{"compound": "C3H4AgN3", "space_group": "Pna21", "method": "r²SCAN+rVV10", "hydrostatic bulk modulus [GPa]": 24.2}
{"compound": "LuAgSe2 (lutetium silver selenide)", "space_group": "P2_12_12_1", "method": "r²SCAN", "mean phonon frequency (Ag) [cm-1]": 67, "mean phonon frequency (Lu) [cm-1]": 93, "mean phonon frequency (Se) [cm-1]": 142}
{"compound": "barium disulfide", "space_group": "Immm", "system": "+3.6% biaxial (010) strain at constant perpendicular cell length", "method": "r²SCAN", "remark": "without LO-TO splitting", "highest zone-center phonon [cm-1]": 482, "measured": "BaS2 (C2/c): highest zone-centre phonon = 474 cm⁻¹ (nanostructure, Raman)"}
{"compound": "LaRh2Cu2B (lanthanum rhodium copper boride)", "space_group": "Cmm2", "method": "r²SCAN", "mean Bader basin volume (La) [Å³]": 20.1, "mean Bader basin volume (Rh) [Å³]": 17.1, "mean Bader basin volume (Cu) [Å³]": 13.9, "mean Bader basin volume (B) [Å³]": 7.6}
{"compound": "intermetallic Y2PdGa2", "space_group": "P4/mbm", "method": "r²SCAN", "states at the Fermi level [per eV per atom]": 0.58}
{"compound": "Zr8ON2", "space_group": "C2/m", "system": "neutral zirconium vacancy, Wyckoff position 4i (0.17, 0, 0.73), Zr-rich limit", "method": "r²SCAN", "formation energy [eV]": 2.77}
{"compound": "Y2Ru2In", "space_group": "Immm", "system": "(001) surface, ending in Y over Ru2In", "method": "r²SCAN", "work function [eV]": 2.49}
{"compound": "I-42d SiO2(110) on R-3m GeSb2Te4(0001)", "method": "r²SCAN+rVV10 with HSE06 band edges", "valence offset (film less substrate) [eV]": -4.15}
{"compound": "SrCoO3", "space_group": "P63/mmc", "method": "r²SCAN+U", "electron mass (in the ab plane) [m_e]": 9.6, "electron mass (along c) [m_e]": 7.0}
{"compound": "antifluorite dimagnesium carbide", "system": "biaxially strained by +2.25% in the (110) plane", "method": "r²SCAN", "lowest optical phonon at the zone centre (negative if imaginary) [cm⁻¹]": 351.2, "mean electronic relative permittivity": 8.054, "long-wavelength refractive index (mean over directions)": 2.838}
{"compound": "YScSbSe", "space_group": "R3m", "method": "r²SCAN+rVV10", "permittivity at 633 nm (ε1)": 5.8, "permittivity at 633 nm (ε2)": 11}
{"compound": "intermetallic Ti4NiAg", "space_group": "P4/mmm", "method": "r²SCAN", "electrons per atom (filled shells, Ti 3d)": 2.9, "band centre from the Fermi level (filled shells, Ti 3d) [eV]": -1.47, "electrons per atom (filled shells, Ni 3d)": 8.8, "band centre from the Fermi level (filled shells, Ni 3d) [eV]": -2.61, "electrons per atom (filled shells, Ag 4d)": 9.7, "band centre from the Fermi level (filled shells, Ag 4d) [eV]": -5.38}
{"compound": "hafnia", "space_group": "Pca2_1", "system": "hydrogen interstitial", "method": "HSE06", "transition level above valence band (+1/-1) [eV]": 4.02, "transition level below conduction band (+1/-1) [eV]": 2.07}
{"compound": "K2Y2SeS3", "space_group": "Cm", "method": "PET-OMat-S (machine-learned potential)", "transverse speed of sound in a polycrystal [km/s]": 2.637, "elastic Debye temperature [K]": 289.4}
{"compound": "LaNi3Cu9", "space_group": "C2/m", "method": "r²SCAN", "interband ε2 (3 eV)": 12, "interband ε2 (5 eV)": 6.1}
{"compound": "Ba4TeSeH4", "space_group": "Cmmm", "method": "MS2", "electron effective mass [m_e]": 0.49}
{"compound": "Ca4Rh3C5 (calcium rhodium carbide)", "space_group": "C2/m", "method": "r²SCAN", "plasma frequency [eV]": 2.15, "rms Fermi velocity [×10⁵ m/s]": 3.34, "resistivity times mean free path [×10⁻¹⁶ Ω m²]": 39.5, "lowest plasma frequency [eV]": 0.40, "highest plasma frequency [eV]": 3.38, "resistivity times mean free path along best axis [×10⁻¹⁶ Ω m²]": 17.4}
{"compound": "Sb16Se21S3", "space_group": "P-1", "system": "neutral sulfur vacancy, Wyckoff position 2i (0.12, 0.81, 0.3), S-rich limit", "method": "r²SCAN+rVV10", "unrelaxed formation energy [eV]": 2.11, "change of net moment [μB]": 0.0}
{"compound": "InGa2PSb2 (010)", "space_group": "Cm", "system": "d_slab = 6.4 Å", "method": "PBEsol", "remark": "doubtful: the gap is so narrow that the bands may be crossed or inverted", "calculated smallest direct gap [eV]": 0.558}
{"compound": "InAl2P3", "space_group": "Cc", "system": "In vacancy", "method": "r²SCAN with HSE06 band edges", "remark": "further charges may be stable", "transition level above valence band (-2/-3) [eV]": 1.69, "transition level below conduction band (-2/-3) [eV]": 0.63}
{"compound": "NaGe2VO6", "space_group": "C2/c", "system": "T = 600 K", "method": "r²SCAN+U", "frequency below which heat is carried in 100 nm grains (50%) [cm-1]": 81, "frequency below which heat is carried in 100 nm grains (90%) [cm-1]": 265}
{"compound": "Mo0.75W0.25Se2 on BiClTe", "method": "r²SCAN+rVV10 with HSE06 band edges", "remark": "this method failed a lab check: barrier for holes", "hole barrier from the lower sheet into the upper [eV]": -0.419}
{"compound": "AuCl3", "space_group": "P21/c", "system": "+2.25% biaxial strain in the (001) plane, other dimensions held", "method": "rMS-RPBEl", "calculated smallest direct gap [eV]": 1.638}
{"compound": "Li2SnSe3 (lithium tin selenide)", "space_group": "Cc", "method": "r²SCAN and r²SCAN+rVV10", "static dielectric constant": 8.0}